DFT results

At the r²SCAN + SOC level, Ga2CrS4 in P-1, triclinic shows a magnetic anisotropy constant of 0.35 MJ/m³ and a magnetic anisotropy energy of 0.31 meV per magnetic atom.

At the r²SCAN+rVV10 level, a film of trigonal BaMg2Sb2 (0001) on cubic ZnTe (110) shows a work of separation of 0.505 J/m², a shortest distance across of 2.70 Å and an interface dipole of -0.733 eV.

At the HSE06 + SOC level, negative charge carriers (e⁻) in orthorhombic palladium disulfide shows a Seebeck coefficient at 600 K (doping 1e+18 per cm³) of -657 μV/K, a Seebeck coefficient at 600 K (doping 1e+19 per cm³) of -460 μV/K, a Seebeck coefficient at 600 K (doping 1e+20 per cm³) of -268 μV/K and a Seebeck coefficient at 600 K (doping 1e+21 per cm³) of -112 μV/K.

In experiments on Cs5Cu3I2Cl6 (Cmcm), the optical gap is 3.74 eV (orthorhombic, 1D chain structure, single crystal, optical measurement). At the r²SCAN+rVV10 level, Cs5Cu3I2Cl6 in Cmcm shows a calculated band gap of 2.65 eV.